ZrS4 [P4/nbm]; HSEsol; mean atomic volume 20 Å³ per atom
rhombohedral barium titanate, +1.5% uniaxial strain along [0001]; rigid-ion Morse (force field) (remark: doubtful); mean atomic volume 13 Å³ per atom; vs lab value: unstrained BaTiO3 (R3m): volume 12.83 Å³/atom (diffraction)
Be2TiSi2 [I4/mmm]; DFT (PBE); mean atomic volume 13 Å³ per atom
BaH5B [Pmmn]; DFT (r2SCAN); mean atomic volume 11 Å³ per atom
Ni2PdGa2 [P3m1]; DFT (PBE); mean atomic volume 14 Å³ per atom
Ni5Mg2O8 [Immm]; r²SCAN+U; mean atomic volume 9 Å³ per atom
BiHgBa [P63/mmc]; DFT (r2SCAN); mean atomic volume 36 Å³ per atom
delafossite silver indium oxide [R-3m], +0.5% biaxial strain in the (0001) plane; DFT (PBE); mean atomic volume 15 Å³ per atom; vs lab value: unstrained AgInO2 (R-3m): volume 14.63 Å³/atom (diffraction)
Be7SiB2C2 [P-4m2]; r²SCAN+rVV10; mean atomic volume 8 Å³ per atom
KClF [I4/mmm]; r²SCAN+rVV10; mean atomic volume 21 Å³ per atom
h-BN-type zinc oxide [P63/mmc]; DFT (r2SCAN); mean atomic volume 11 Å³ per atom; vs lab value: ZnO (P63mc): volume 11.90 Å³/atom (298 K, diffraction)
Mo3Ir [Pm-3n]; DFT (r2SCAN); mean atomic volume 15 Å³ per atom
3R-calcium disilicide [R-3m]; AM05; mean atomic volume 22 Å³ per atom; vs lab value: CaSi2 (P-3m1): volume 22.25 Å³/atom (diffraction)
LuPb2SbO6 [P21/c]; DFT (r2SCAN); mean atomic volume 14 Å³ per atom
sodium hexafluorophosphate [Fm-3m], +1.5% biaxial strain in the (001) plane; DFT (r2SCAN) (remark: doubtful); mean atomic volume 15 Å³ per atom; vs lab value: unstrained NaPF6 (Fm-3m): volume 13.79 Å³/atom (diffraction)
Th2Sb2AsS [P4mm]; r²SCAN+rVV10; mean atomic volume 26 Å³ per atom